First-principles data

## Ir<sub>3</sub>Si (#221), at the lattice parameters of Ni<sub>3</sub>Si
DFT-PBE results
remark: doubtful
avg. Fermi velocity v<sub>F</sub>: 3.951 10⁵ m/s

## MgAl (Fd-3m), on the lattice of LiAl
DFT-r2SCAN results
remark: doubtful
avg. Fermi velocity v<sub>F</sub>: 10.80 10⁵ m/s

## Au<sub>2</sub>SnIn (#156)
DFT-PBE results
avg. Fermi velocity v<sub>F</sub>: 10.08 10⁵ m/s

## CaTl (#221), at the lattice parameters of CaHg
rSCAN results
remark: doubtful
avg. Fermi velocity v<sub>F</sub>: 10.53 10⁵ m/s

## metallic silver
WC results
avg. Fermi velocity v<sub>F</sub>: 14.43 10⁵ m/s
directionally averaged bare plasma frequency: 9.304 eV
ρ<sub>0λ</sub> averaged over transport directions: 8.381 10⁻¹⁶ Ω m²
experimental value: plasma energy = 9.1 eV (Drude, interband term separate)

## cubic rhenium(VI) oxide, (111) biaxial strain, ε = -1%
DFT-r2SCAN results
avg. Fermi velocity v<sub>F</sub>: 9.002 10⁵ m/s
directionally averaged bare plasma frequency: 5.920 eV
ħω_p,ab: 5.893 eV
intraband plasma energy for polarisation parallel to the c axis: 5.974 eV
ρ<sub>0λ</sub> averaged over transport directions: 12.79 10⁻¹⁶ Ω m²
resistivity–mean free path product in the basal plane: 12.85 10⁻¹⁶ Ω m²
experimental value: ReO3 (Pm-3m): plasma energy = 5.5 eV (by Drude analysis of optical data, on a bulk sample); unstrained ReO3 (Pm-3m): plasma energy = 5.5 eV

## L12 Ni<sub>3</sub>Ge
DFT-r2SCAN results
avg. Fermi velocity v<sub>F</sub>: 1.678 10⁵ m/s
directionally averaged bare plasma frequency: 1.907 eV
ρ<sub>0λ</sub> averaged over transport directions: 23.81 10⁻¹⁶ Ω m²

## alpha-titanium (#194), pressure: 3 GPa
DFT-r2SCAN results
remark: doubtful
avg. Fermi velocity v<sub>F</sub>: 3.067 10⁵ m/s

## B2 ScAg (Pm-3m)
DFT-r2SCAN results
remark: doubtful
avg. Fermi velocity v<sub>F</sub>: 5.260 10⁵ m/s

## LaIn<sub>3</sub> (#221)
AM05 results
remark: doubtful
avg. Fermi velocity v<sub>F</sub>: 5.904 10⁵ m/s

## hexagonal close-packed rhenium, (10-10) in-plane biaxial strain of +3%, no out-of-plane cell relaxation
DFT-PBE results
remark: doubtful
avg. Fermi velocity v<sub>F</sub>: 4.692 10⁵ m/s

## D022 VAl3 (I4/mmm), +2% biaxial strain in the (001) plane
PW91 results
avg. Fermi velocity v<sub>F</sub>: 2.070 10⁵ m/s
energy difference ΔE with respect to the unstrained lattice: 11.15 meV per atom
average of the two in-plane principal stresses (tension taken as positive): 5.474 GPa